Measured properties

composition & method & unit cell volume [Å³] \\
\hline
PbCO3 (Pnma, 20 atoms per cell, diffraction) & experiment & 270.1 \\
Cd3P2 (tetragonal, P42/nmc, Z = 8) & experiment & 944.6 \\
AgH4C6NO2 (P21/c, Z = 4, 110 K, diffraction) & experiment & 569.5 \\
Dy2InGe2 (P4/mbm, Z = 2, single crystal, 120 K, single-crystal X-ray diffraction) & experiment & 221.9 \\
ZrGeO4 (I41/a, 24 atoms per cell, X-ray diffraction) & experiment & 249.8 \\
ZnAs2O4 (P21/c, Z = 4, diffraction) & experiment & 401.3 \\
CsSb (P21/c, 32 atoms per cell, diffraction) & experiment & 1463 \\
Sr4GaN3O (Pbca, Z = 8, 150 K, diffraction) & experiment & 1333 \\